TlZnF3 (space group Pm-3m)
functional: HSE06 hybrid DFT
calculated minimum vertical gap between the valence and conduction bands: 5.22 eV
calculated fundamental gap including spin–orbit effects: 4.90 eV

sodium thiochromite (NaCrS2) (space group Fd-3m)
functional: r2SCAN meta-GGA
D_calc: 3.29 g/cm3
decomposition energy ΔE_d (compound minus competing phases): 30 meV/atom
E_coh: 3.86 eV atom⁻¹
measured: NaCrS2 (caswellsilverite, R-3m): density 3.3 g/cm³ (calculated from cell, X-ray)

CuAl2SbTe2 (space group I-4m2)
functional: r2SCAN meta-GGA
cell volume per atom: 28.1 A^3/atom

ScInN2 (space group R-3m)
functional: PET-OMat-S+D3(BJ) (machine-learned potential)
cell volume per atom: 12.0 A^3/atom

sodium magnesium hydride (NaMgH3) (space group R-3c)
functional: r2SCAN meta-GGA
ΔH_f: -0.30 eV atom⁻¹
measured: NaMgH3 (Pnma): formation enthalpy -145 kJ/mol (from hydrogen's equilibrium pressures)

vanadium(IV) oxide (VO2), (100) slab, about 11 Å thick, with sulfur in place of the outermost oxygen
functional: r2SCAN meta-GGA
magnetic moment per atom: 0.34 Bohr magnetons per atom

Ba3MnSe5 (space group P63/m), double counting: following, kelvin: 600
functional: PBEsol+DMFT at 600 K
magnetic-ion contribution to the states at the poorer edge of the DMFT gap (0 if there is no gap or a wide band sets it): 0.0 %

Li5Nb3O6F2 (space group Cm), non-spin-polarized
functional: r2SCAN meta-GGA
D_calc: 4.31 g/cm3
E_coh: 5.55 eV atom⁻¹

MgZnCl4 (space group P-4m2), Au replacing Mg, substituted fraction x = 1/4
functional: HSE06 hybrid DFT
calculated widest gap in the density of states around E_F: 2.957 eV
calculated occupied-unoccupied gap: 1.274 eV
total magnetization of the cell: 1 μB
max. atomic spin moment m_s: 0.482 μB

ScMo3C4 (space group Pm-3m)
functional: r2SCAN meta-GGA
ΔH_f: -0.15 eV atom⁻¹

CaPbF4 (space group Fd-3m)
functional: an optimally tuned hybrid with spin-orbit coupling
calculated band-gap energy: 7.49 eV

Ti2Mo3 (space group R-3m)
functional: r2SCAN meta-GGA
cell volume per atom: 15.7 A^3/atom

mercury(II) fluoride (HgF2) (space group Fm-3m)
functional: PBEsol, on the structure from r2SCAN+D4
optical dielectric constant ε_∞ (PBEsol): 3.95

CsReN2S (space group Pbcm)
functional: r2SCAN meta-GGA
modulus of rigidity: 9 GPa
Young's modulus (Y): 23 GPa

Li2AuIn (space group F-43m)
functional: DFT-LDA
cell volume per atom: 16.1 A^3/atom
measured: volume 16.90 Å³/atom (diffraction)

NaCaYS3 (space group Imm2)
functional: r2SCAN meta-GGA
cell volume per atom: 22.5 A^3/atom

cobaltite (cobalt arsenic sulfide), temperature: 300
functional: Boltzmann equation in PET-MAD, on a structure that the potential relaxed and DFT didn't
MLIP-BTE fraction of phonon thermal conductivity arising from intermode tunneling at 300 K: 0.0 %
4ph share of the total scattering rate of heat-carrying phonons at 300 K (phonon BTE with an ML potential): 4 %
mean free path above which phonons carry half of the heat at 300 K (Boltzmann transport, machine-learned potential): 79.3 nm

ZrS (space group P4/nmm), +6.75% shear strain between [100] and [001]
functional: DFT (PBE)
remark: doubtful: the cells may differ in a second way, such as a distortion that only some of them made, so their differences needn't come from the stated change
DOS within ~0.2 eV of E_F: 0.531 states/eV per atom
⟨v_F⟩: 4.543 10⁵ m/s
elastic strain energy: 4.245 meV/atom
σ_shear: 2.312 GPa

MnB2O4 (space group C2/c), start: r²SCAN
functional: spin-polarised G0W0 from r2SCAN (with PBEsol+U's spin-orbit coupling added)
r2SCAN+G0W0 band gap with SOC: 7.09 eV
conduction band edge spin splitting (r2SCAN+G0W0 with SOC): 0.00 eV
r2SCAN+G0W0+SOC separation between the conduction band edge and the lowest unoccupied d state: 0.00 eV

ZrVWC2 (space group R3m)
functional: PET-OMat-S (machine-learned potential)
arithmetic mean of the Voigt and Reuss shear moduli: 116.1 GPa
polycrystalline Young's modulus (Hill): 296.2 GPa
elastic stiffness coefficient c11: 393.0 GPa
elastic stiffness coefficient c12: 107.9 GPa
elastic stiffness coefficient c13: 146.2 GPa
elastic stiffness coefficient c33: 392.5 GPa

Ca2LaCu6 (space group P6/mmm)
functional: r2SCAN meta-GGA
D_calc: 5.56 g/cm3
decomposition energy ΔE_d (compound minus competing phases): 36 meV/atom
E_coh: 3.60 eV atom⁻¹
total density of states (TDOS) at E_F: 0.53 per eV per atom

calcium dioxide (CaO2) (space group Pnma)
functional: r2SCAN meta-GGA
ΔH_f: -2.07 eV atom⁻¹
measured: CaO2 (CaC2 type, I4/mmm): formation enthalpy -157.5 kcal/mol, or -2.277 eV/atom (298 K)

CsNaTiO3 (space group Cmcm)
functional: r2SCAN meta-GGA
D_calc: 4.41 g/cm3
decomposition energy ΔE_d (compound minus competing phases): -4 meV/atom
E_coh: 5.14 eV atom⁻¹

TlLuS2 (space group R-3m)
functional: r2SCAN+rVV10
D_calc: 7.45 g/cm3
decomposition energy ΔE_d (compound minus competing phases): -46 meV/atom
E_coh: 4.94 eV atom⁻¹

HgCdSe2 (space group I-42d)
functional: r2SCAN+rVV10
magnetic moment per atom: 0.00 Bohr magnetons per atom

CaPdGeSi2 (space group I4mm)
functional: r2SCAN meta-GGA
logarithmic average phonon frequency ω_log in r2SCAN: 15.2 meV
defect-free London length λ_L with the r2SCAN functional: 51 nm
r2SCAN superconducting coherence length in the clean limit: 145 nm
Fermi-surface variation of the superconducting energy gap Δ calculated with r2SCAN: 35 %
twice the first moment of the Eliashberg function α²F(ω) in r2SCAN: 293 meV²

Ni3Sb (space group P63/mmc)
functional: phonons alone in PBEsol, at 300 K
300 K mean free path of conduction electrons: 6.4 nm

LiMg2In2 (space group Cmmm)
functional: r2SCAN meta-GGA
ΔH_f: -0.21 eV atom⁻¹

TiGa3 (space group P4/mmm)
functional: LAK
remark: doubtful: it includes the strain energy of another functional's geometry
ΔH_f: -0.07 eV atom⁻¹

RuIr (space group P-6m2), (11-20) surface plane, film thickness 9.5 Å
functional: DFT (PBE)
DOS within ~0.2 eV of E_F: 1.374 states/eV per atom

fluorite CdF2 (space group Fm-3m)
functional: DFT (PBEsol)
min. optical phonon freq. at Γ (imag. as negative): 218.2 cm^-1
mean κ_lat (T = 300 K): 3.901 W/m-K
average κ_L at 300 K (isotopically pure): 3.911 W/m-K
measured: thermal conductivity 4.3 W/(m K) (300 K)

geikielite (magnesium metatitanate)
functional: HSE06 hybrid DFT
calculated band-gap energy: 5.28 eV
measured: band gap 3.7 eV (298 K)